Computed values

We ran GW (G0W0@PBE) on Na₂Te [Fm3̄m] and found that its theoretical minimum vertical band gap is 3.491 eV. When WSeTe [P63mc] is calculated with HSE06 hybrid DFT, the theoretical minimum vertical band gap is 1.899 eV. When β-SiC (+2% uniaxial strain along [001]) is calculated with DFT (PBE), the theoretical minimum vertical band gap is 4.492 eV. Experimentally, unstrained SiC (cubic, F-43m) has a smallest direct gap of 6.0 eV (300 K). When TiSiC₂ [P3m1] is calculated with DFT (PBEsol), the theoretical minimum vertical band gap is 1.034 eV. When zinc-blende CdTe (+3% biaxial strain in the (001) plane) is calculated with DFT (PBEsol), the theoretical minimum vertical band gap is 0.448 eV. In the lab, unstrained CdTe (cubic, F-43m) shows a band gap of 1.45 eV. We ran vdW-DF-cx on a (001) slab of diamond cubic Si (13.7 Å film, hydrogen-capped) and found that its theoretical minimum vertical band gap is 1.000 eV. Experiment gives bulk Si (diamond, Fd-3m) a smallest direct gap of 3.4 eV (approximate). We ran DFT (PBEsol) on Ge2Si [I41/amd] and found that its theoretical minimum vertical band gap is 0.467 eV. When BP [P6₃/mmc] (+1% uniaxial strain along [1-100], other dimensions held) is calculated with GFN1-xTB (tight binding), the theoretical minimum vertical band gap is 0.343 eV. Experimentally, BP (F-43m) has a smallest direct gap of 4.25 eV (film, photo- and electroreflectance). When anti-CdCl2-type Cs₂O is calculated with DFT-LDA, the theoretical minimum vertical band gap is 2.032 eV. Experimentally, it has a smallest direct gap of 2.2 eV (powder, 4.2 K, optical absorption). We ran HSE06 hybrid DFT on Ge₃Si [P4̄m2] and found that its theoretical minimum vertical band gap is 1.255 eV. We ran GW (G0W0@PBEsol) on HfZrSnGeO₈ [Pm] and found that its theoretical minimum vertical band gap is 3.810 eV. We ran DFT-LDA on InAlN₂ [R3̄m] (on the lattice of ScAlN2) and found that its theoretical minimum vertical band gap is 2.780 eV. In experiments on Al0.5In0.5N (alloy, wurtzite, P63mc), the optical gap is 2.56 eV (film, sputtered on sapphire, degenerate n-type 10^20-10^21 cm-3, Burstein-Moss shifted).